First-principles data

Task: estimate the r2SCAN result for Ca3Ge5Ir3 (space group R3m, #160).
Answer: average volume per atom 20.9 Å^3/atom

Q: What does r2SCAN give for ThNbN3 (space group R3c)?
A: The average volume per atom is 13.4 Å^3/atom.

Q: What does r2SCAN give for CsO3Ru (space group P-6m2, #187)?
A: The average volume per atom is 18.0 Å^3/atom.

Q: What does PBE give for Ba2CdPt2 (space group Immm, #71)?
A: The average volume per atom is 27.9 Å^3/atom.

Q: What does LDA give for 1T-LiS2Ti (space group P-3m1, #164) (under biaxial strain of +1.6% in the (11-20) plane)?
A: The average volume per atom is 15.2 Å^3/atom.
Experiment gives unstrained LiS2Ti (P-3m1) a volume of 16.03 Å³/atom (diffraction).

Q: What does r2SCAN give for AuHLaSi (space group P-3m1, #164)?
A: The average volume per atom is 17.6 Å^3/atom.

Task: estimate the PBEsol result for Cd3Pb3S5Se (space group P3m1).
Answer: average volume per atom 29.3 Å^3/atom

Task: estimate the r2SCAN result for LuMgPb (space group P-62m, #189) (without spin polarization).
Answer: average volume per atom 25.2 Å^3/atom